## pyrite-type RuS₂
PET-OMat-S (machine-learned potential) results
Tr(κL)/3 at 300 K: 29.48 W m⁻¹ K⁻¹
isotropic average of the lattice thermal conductivity tensor at 300 K in the absence of isotopic disorder: 31.86 W m⁻¹ K⁻¹
experiment: thermal conductivity = 20 W/(m K) (polycrystal, 300 K)

## Hg2UO4 in R-3m
HSE results
calculated direct gap Eg^dir: 2.99 eV

## tetragonal La₂N₂Pt in I4/mmm
HSE results
E_f: -1.3 eV atom⁻¹

## orthorhombic LaPRu in Pnma
BEEF-vdW results
mass density: 7.16 g cm⁻³
DOS at EF: 0.69 per eV per atom

## trigonal GeNbTa in P3m1
GGA-PBEsol results
lowest zone-center optical phonon frequency (negative if imaginary): 133.2 cm^-1
ab-plane electron-phonon resistivity at 300 K: 27.40 μΩ-cm
phonon-limited resistivity along the c axis at 300 K: 28.19 μΩ-cm
electron-phonon mass enhancement parameter λ: 0.568
electron mean free path at 300 K: 6.099 nm

## rhombohedral AsB₂Sb in R3m, 4 GPa
GGA-PBEsol results
lowest zone-center optical phonon frequency (negative if imaginary): 108.6 cm^-1
Tr(κL)/3 at 300 K: 318.7 W m⁻¹ K⁻¹
in-plane (⊥ c) lattice thermal conductivity at 300 K: 371.2 W m⁻¹ K⁻¹
c-axis lattice thermal conductivity at 300 K: 213.6 W m⁻¹ K⁻¹
isotropic average of the lattice thermal conductivity tensor at 300 K in the absence of isotopic disorder: 392.9 W m⁻¹ K⁻¹

## monoclinic MgO₇S₂ in P2₁/c
r²SCAN results
E_f: -1.8 eV atom⁻¹

## orthorhombic Bi₂K₂Pd in Cmcm, NSP calculation
GGA-PBE results
E_f: -0.3 eV atom⁻¹